Values from experiment

[experimental] Er2CdS4 (Fd-3m, Z = 8, diffraction): cell volume = 1368 Å³
[experimental] Ho3InN (Pm-3m, Z = 1, diffraction): cell volume = 107.9 Å³
[experimental] Dy2Pd2Pb (P4/mbm, 10 atoms per cell, diffraction): cell volume = 219.6 Å³
[experimental] Ba2CeC3O9F (P21/m, 32 atoms per cell, diffraction): cell volume = 433.7 Å³
[experimental] Sr28In11 (Imm2, Z = 2, diffraction): cell volume = 3209 Å³
[experimental] Ti3Hg (δ, AuCu3 (L1_2) type, Pm-3m, Z = 1): cell volume = 72.27 Å³
[experimental] FeGeMn (Ni2In type, P63/mmc, Z = 2): cell volume = 76.2 Å³
[experimental] Nb3Al (Cr3Si type, Pm-3n, Z = 2): cell volume = 139.3 Å³
[experimental] LiMgP (F-43m, Z = 4): cell volume = 216.5 Å³
[experimental] VOCl (orthorhombic Pmmn, paramagnetic, Pmmn, 6 atoms per cell, 150 K, neutron powder diffraction): cell volume = 98.27 Å³
[experimental] C8H7BrO (Cc, Z = 4, 173 K, diffraction): cell volume = 760.5 Å³
[experimental] HfSiO4 (zircon-type tetragonal, I41/amd, 24 atoms per cell, earlier structure determination): cell volume = 257.6 Å³
[experimental] SrCoO3 (cubic perovskite, Pm-3m, 5 atoms per cell): cell volume = 57.29 Å³
[experimental] KAuSe5 (Ibam, 56 atoms per cell, diffraction): cell volume = 1600 Å³
[experimental] RbNa8Ga3P6 (Pnma, Z = 4, 200 K, diffraction): cell volume = 1710 Å³
[experimental] CuH6C6Br2N4Cl2 (C2/c, 84 atoms per cell, 295 K, diffraction): cell volume = 1251 Å³
[experimental] C12H16NiS8 (P1, 37 atoms per cell, 293 K, diffraction): cell volume = 454.4 Å³
[experimental] Mn5Si3 (D8_8, P63/mcm, Z = 2): cell volume = 197.9 Å³
[experimental] Rb2TiGe3O9 (P-3c1, Z = 6, diffraction): cell volume = 1305 Å³
[experimental] Bi2Al4O9 (Pbam, 30 atoms per cell, rotating-crystal X-ray diffraction): cell volume = 357 Å³
[experimental] NiAs (NiAs type, P63/mmc, 4 atoms per cell): cell volume = 56.23 Å³
[experimental] Eu3B2O6 (R-3c, hexagonal axes, Z = 6, diffraction): cell volume = 893.3 Å³
[experimental] Ce2ClCN3 (Cmmm, Z = 4, single crystal, 293 K, single-crystal X-ray diffraction): cell volume = 500.7 Å³
[experimental] AmSb (Fm-3m, Z = 4): cell volume = 243 Å³
[experimental] Pr2CuO4 (I4/mmm, Z = 2, diffraction): cell volume = 191.7 Å³
[experimental] DyZn (CsCl type, Pm-3m, Z = 1, 298 K): cell volume = 45.19 Å³
[experimental] CoAsS (Pca21, Z = 4, diffraction): cell volume = 174.2 Å³
[experimental] Na4Al3Si3IO12 (P-43n, 46 atoms per cell, 293 K, diffraction): cell volume = 736.8 Å³
[experimental] PbVO3 (tetragonal perovskite, P4mm, Z = 1, neutron powder diffraction): cell volume = 67.67 Å³
[experimental] Mg(BeN)2 (P-3m1, Z = 1, diffraction): cell volume = 38.48 Å³
[experimental] Co2MnSn (D0_3, Fm-3m, Z = 4): cell volume = 214.4 Å³
[experimental] CuWO4 (P-1, 12 atoms per cell, diffraction): cell volume = 132.2 Å³